trirutile Ta2VO6, under biaxial strain of -1% in the (100) plane by DFT (r2SCAN) (remark: not the ground state) -> cell parameter along the c axis 9.034 angstrom, calculated density 8.172 g/cm³, mean nearest-neighbour distance 1.995 angstrom, shortest O nearest-neighbour distance 1.976 angstrom, longest O–X distance (X = first-shell neighbor) 2.102 angstrom, ε_zz (z normal to the (100) plane) 1.233 %; vs experiment: unstrained Ta2VO6 (trirutile, P42/mnm): a = 4.758, c = 9.159 Å
B2 Ca1 F8 in P-3m1, under biaxial strain of +1.6% in the (0001) plane by rev-vdW-DF2 (remark: doubtful) -> cell parameter along the c axis 4.824 angstrom, ε_zz (z normal to the (0001) plane) -2.614 %
laitakarite (Bi4Se3), In substituting for Bi (6-fold site), 1 in every 16 substituted by r2SCAN+D3(BJ) (remark: doubtful) -> cell parameter along the c axis 40.76 angstrom
C4H8N2O4 in C2/m, at 2 gigapascals by HSE06+D3 (remark: doubtful: two programs disagree under rVV10) -> cell parameter along the c axis 3.942 angstrom; vs experiment: C4H8N2O4 (C2/m): a = 8.205, b = 10.506, c = 4.146 Å (X-ray diffraction, on the paper's own axes)
CuSiP2 in I-42d, -2.4% uniaxial strain along [100] by DFT (r2SCAN) -> cell parameter along the c axis 10.26 angstrom, calculated density 3.612 g/cm³, mean nearest-neighbour distance 2.254 angstrom, shortest Si nearest-neighbour distance 2.254 angstrom, longest Si–X distance (X = first-shell neighbor) 2.261 angstrom, average lateral strain 1.111 %
Al1 In1 O3 in R3m, ε_[11-20] = +0.5%, uniaxial by DFT (r2SCAN) -> cell parameter along the c axis 17.92 angstrom, calculated density 5.777 g/cm³, mean nearest-neighbour distance 1.935 angstrom, shortest In nearest-neighbour distance 2.162 angstrom, longest In–X distance (X = first-shell neighbor) 2.187 angstrom, average lateral strain -0.162 %
platinic oxide in R-3m by HSE06+D3 (remark: doubtful: two programs disagree under rVV10) -> cell parameter along the c axis 12.98 angstrom
Mo1 Nb3 Se2 Te6 in P3m1, ε_[1-100] = -1.5%, uniaxial by r2SCAN+rVV10 (remark: doubtful: two programs disagree under rev-vdW-DF2) -> cell parameter along the c axis 27.61 angstrom
Ga2 Se2 Te1 in I41md, under biaxial strain of +3% in the (100) plane by DFT (r2SCAN) -> cell parameter along the c axis 11.15 angstrom, calculated density 4.609 g/cm³, mean nearest-neighbour distance 2.474 angstrom, shortest Te nearest-neighbour distance 2.562 angstrom, longest Te–X distance (X = first-shell neighbor) 2.587 angstrom, ε_zz (z normal to the (100) plane) -1.061 %; vs experiment: unstrained Ga2 Se2 Te1 (I41md): a = 7.261, c = 10.72 Å (diffraction)